Compound, Space group, Case, Theory, Volume per atom [Å³ per atom], experimental value
magnesium cobalt germanide (Mg2Co2Ge), P4/mbm, -, PBEsol, 14.5, -
Cu-Au compound CuAu8, I4/mmm, -, r2SCAN, 16.9, -
GeNbOBr5, Cm, -, r2SCAN, 31.2, -
CH3BrClF, Pnma, -, rVV10, 14.1, -
Mn2WO5, Immm, -, r2SCAN+U, 14.0, -
Ni-Ir-Pt compound NiIr2Pt, Pmm2, -, r2SCAN, 13.7, -
L12 FePt3, Pm-3m, -, r2SCAN, 14.7, volume = 14.42 Å³/atom (diffraction)
titanium nickel silicide (TiNiSi), P6_3mc, -, SOGGA, 13.0, TiNiSi (Pnma): volume = 13.19 Å³/atom (diffraction)
calcium zinc oxide (Ca2Zn3O5), R-3m, -, r2SCAN, 11.2, -
SC16 gallium(III) arsenide, Pa-3, "biaxial ε∥ = +1.6%, (001) plane", r2SCAN, 21.6, unstrained GaAs (F-43m): volume = 22.59 Å³/atom (diffraction)
C15H12Cl4N4S4, C2/c, -, r2SCAN+rVV10, 12.7, -
Hf3Sn2N2, R-3m, -, r2SCAN, 16.3, -
titanium manganese oxide (Ti4Mn2O), Fd-3m, nonmagnetic calculation, r2SCAN, 12.7, -
Cs3K2VF9, C2/m, -, r2SCAN+U, 20.3, -
potassium silver carbide (KAgC2), P4/mmm, -, rMS-RPBEl, 26.5, -
MnSeAt, Pmmn, -, r2SCAN+rVV10, 29.1, -